ordered Sc0.5Ga0.5N [No. 166] (P = 8 GPa) was studied in PBEsol, where its atomic volume equals 10.0 Å³/atom.
magnesium aluminium oxide spinel [No. 227] (uniaxial [001] strain of -1%) was studied in PET-OMAD-S (machine-learned potential), where its atomic volume equals 9.5 Å³/atom. Measurements on unstrained MgAl2O4 (Fd-3m) find a volume of 9.87 Å³/atom (diffraction).
Within r2SCAN, YFe6Sn4Ge2 [No. 191] is found to have an atomic volume of 16.5 Å³/atom.
In2GaAs3 [I-4m2] was studied in PBE, where its atomic volume equals 27.7 Å³/atom.